Simulation summary

## MnCr2O8 (P-3), at 300 K
r2SCAN+U+rVV10 results
κ_L along a in a single 100 nm grain: 5.1 W/m·K
lattice thermal conductivity along the b axis within a single 100 nm grain: 5.1 W/m·K
c-axis κ_ph within one 100 nm crystallite: 1.2 W/m·K

## Ca₂CuLa (P4mm)
PBEsol results
mean atomic volume: 30.5 Å^3/atom

## Al₃Ba₅Ga₂Sn (P6̄m2)
r2SCAN results
interband contribution to ε_2 at 0.5 eV: 19
interband contribution to ε_2 at 0.75 eV: 14
interband contribution to ε_2 at 1 eV: 23
interband contribution to ε_2 at 1.25 eV: 27
interband contribution to ε_2 at 1.5 eV: 20
interband contribution to ε_2 at 2 eV: 19

## InAs (Cmcm)
HSE06 results
density of states within about 0.4 eV of the Fermi energy: 0.302 states/eV per atom

## Sr2PtIrO6 (C2/m), (110) surface, ending in half a plane of Pt over O
r2SCAN results
calculated E_g,surf: 0.09 eV

## Au₃CrTi₄ (P4/mmm)
r2SCAN results
shear modulus μ: 54.9 GPa
tensile modulus: 145 GPa
Poisson's coefficient ν: 0.32
mass per unit volume: 10.6 g/cm³
inverse volume compressibility: 135 GPa
Ranganathan–Ostoja-Starzewski anisotropy index: 0.42

## β-GaSe (P63/mmc)
r2SCAN+rVV10 results
calculated energy gap: 1.46 eV
measured: band gap = 2.01 eV (295 K, photoluminescence peak)

## Ga₂GeMn₅ (I4̄m2), +2% biaxial strain in the (001) plane, other dimensions held
PBEsol+DMFT results
remark: not the ground state
largest paramagnetic-state d-shell local moment at long times: 2.628 μ_B
largest equal-time local magnetic moment of any d shell: 3.050 μ_B

## CoTi₂ (I4/mmm)
r2SCAN results
ΔH_f: -0.26 eV atom⁻¹

## zirconium(III) iodide (P6₃/mcm)
r2SCAN+rVV10 results
Re ε_r at 633 nm wavelength: 5.3
imaginary part of the dielectric function at 633 nm: 0.20

## CrGeNi (P6̄2m)
r2SCAN results
ΔH_f: -0.22 eV atom⁻¹

## chromium(IV) oxide (Pnma), neutral vacancy on the O sublattice, site 4c at 0.46 0.25 0.3, O-rich
r2SCAN+U results
formation energy: 1.58 eV

## MgAs2Te2Se2 (Pnma)
HSE06 results
calculated energy gap: 0.91 eV

## Ca2SnSe2S2 (Pbam)
r2SCAN+D3(BJ)-ATM results
hole effective mass (harmonic mean over directions): 0.566 m0
E_mix (ref. Ca₂SnS₄ and Ca₂SnSe₄, both Pbam): -25.46 meV atom⁻¹

## ZrAl2Si (Cmcm)
r2SCAN results
volume-specific absorption cross-section σ_abs/V of a small sphere in H₂O (400–700 nm): 9.0 μm²/μm³
volume-specific absorption cross-section σ_abs/V of a small sphere in H₂O (700–1350 nm): 2.2 μm²/μm³

## ordered Hf₀.₁₂₅Ti₀.₈₇₅N (Fm3̄m), Au at infinite dilution
r2SCAN results
remark: it replaces N; with a chemical potential of -2.92 eV for the replaced atom
dissolution energy from the elemental solute: 4.19 eV

## PtSeTe (P2₁/m)
PBEsol results
cell length a: 5.014 Å
length of lattice vector b: 3.915 Å
unit-cell parameter c: 6.755 Å
∠(a, c) of the conventional cell: 90.69 °

## PdPtTi₆ (Pm3̄)
r2SCAN results
net magnetic moment μ: 0.12 μ_B/atom

## Ag₂GeO₆Sc₂ (C2/m), at 300 K
r2SCAN results
cubic anharmonicity of the forces at classical thermal amplitudes as a percentage of the harmonic term: 16
four-phonon percentage of the total scattering rate of heat-carrying phonons: 16
percentage of lattice thermal conductivity from wave-like tunnelling: 3

## F₆GeLiNa (P312)
r2SCAN results
NN Ge–F separation: 1.80 Å
NN Li–F separation: 2.00 Å
NN Na–F separation: 2.31 Å

## SrLaAg2Ga2 (P-3m1), +2.4% uniaxial strain along [11-20], other dimensions held
PET-OMAD-S (machine-learned potential) results
lowest zone-center optical phonon frequency (negative if imaginary): 66.19 cm-1

## Cu₄ScSi₂ (P4₂/mnm)
r2SCAN results
interband contribution to ε_2 at 0.5 eV: 93
interband contribution to ε_2 at 0.75 eV: 61
interband contribution to ε_2 at 1 eV: 43
interband contribution to ε_2 at 1.25 eV: 32
interband contribution to ε_2 at 1.5 eV: 17
interband contribution to ε_2 at 2 eV: 14

## Au₂Ba₁₃ (P1̄)
r2SCAN results
NN Ba–Au separation: 3.23 Å
Ba–Ba nearest-neighbor distance: 4.54 Å

## Cl₂I₂In₂Pb (C2/m)
r2SCAN+rVV10 shifted to the HSE06 gap results
calculated offset of the absorption onset above the band gap: 0.15 eV
direct absorption onset at α = 10 μm⁻¹: 3.02 eV
α at 589 nm (direct transitions only): 1.6 per μm
theoretical maximum power conversion efficiency of a 0.5 μm thick solar cell from direct absorption: 19.7 %